First-principles data

HSE06 gives bismuth selenobromide (Pnma) a calculated bandgap energy of 2.20 eV. Experiment gives it an optical gap of 1.54 eV (light polarised E perpendicular to c).

rSCAN gives ordered Cd₀.₅Zn₀.₅Te (P3m1) a CBM effective mass of 0.10 m_0.

PBE+D3(BJ) predicts that ZnSnF6 (Pm) (-1% biaxial strain in the (100) plane) has a CBM effective mass of 0.47 m_0.

scattering in proportion to the density of states in r2SCAN with spin-orbit coupling predicts that GaAl₂P₃ (P4̄m2) (temperature: 300, doping: 20) has a Seebeck coefficient α with DOS-proportional scattering at an n-type carrier density of 10²⁰ cm⁻³ and 300 K of -78 μV K⁻¹ and a S (p = 10²⁰ cm⁻³, T = 300 K, τ⁻¹ ∝ DOS) of 119 μV K⁻¹.

r2SCAN+U gives NaCrO2 (R3m) a magnetic moment per atom of 0.00 Bohr magnetons per atom.

PBEsol gives LiSr₂Pt₂ (Immm) an atomic volume of 22.7 Å³ per atom.

r2SCAN predicts that LiBaSb (P6₃/mmc) has a bulk elastic modulus of 32 GPa.

HSE06 predicts that Al₂SiO₅ (C2/c) has a calculated smallest direct band-gap energy E_g,dir of 7.93 eV. As measured, Al2SiO5 (Pnma) has a band gap of 9.1 eV (single crystal, XPS valence edge plus core-level electron energy loss onset).